{"formula": "paraelectric antimony sulfoiodide", "xc": "DFT-HSE06", "calculated direct band gap [eV]": 2.42, "observed": "smallest direct gap 1.88 eV (paraelectric, along c, 298 K, E parallel to c, absorption edge)"}
{"formula": "cesium hexabromoselenate (Cs2SeBr6)", "sg": "P-3m1", "xc": "DFT-HSE06", "calculated direct band gap [eV]": 2.76}
{"formula": "RaAl2Se4", "sg": "I422", "xc": "HSEsol", "calculated direct band gap [eV]": 4.02, "ρ_calc [g/cm3]": 4.83, "decomposition energy ΔE_d (compound minus competing phases) [meV/atom]": 8}
{"formula": "F6InKRb2", "sg": "P2_1/c", "xc": "DFT-HSE06", "calculated direct band gap [eV]": 7.83}
{"formula": "Cl4O2OsTl2", "sg": "I4/mmm", "xc": "DFT-HSE06", "calculated direct band gap [eV]": 2.72}
{"formula": "beta-indium monoselenide", "sg": "P6_3/mmc", "xc": "DFT-HSE06", "calculated direct band gap [eV]": 1.07, "observed": "band gap 1.34 eV (single crystal, 17 K, optical absorption edge)"}
{"formula": "I7SiTaTe", "sg": "C2/m", "xc": "DFT-HSE06", "calculated direct band gap [eV]": 0.50}
{"formula": "H8Na6V", "sg": "Fm-3m", "xc": "DFT-r2SCAN", "calculated direct band gap [eV]": 1.99}
{"formula": "orthorhombic sodium tetrafluoroborate", "xc": "DFT-PBEsol", "calculated direct band gap [eV]": 8.18}
{"formula": "lithium beryllium phosphate (LiBePO4)", "sg": "P6_422", "xc": "r2SCAN+rVV10", "calculated direct band gap [eV]": 6.41}
{"formula": "sodium cuprate(III) (NaCuO2)", "sg": "Cmcm", "xc": "DFT-r2SCAN", "calculated direct band gap [eV]": 1.16}
{"formula": "Cs2AgBiCl6 double perovskite", "sg": "Fm-3m", "xc": "HSE06+D3", "calculated direct band gap [eV]": 3.88, "ρ_calc [g/cm3]": 4.30, "decomposition energy ΔE_d (compound minus competing phases) [meV/atom]": -15}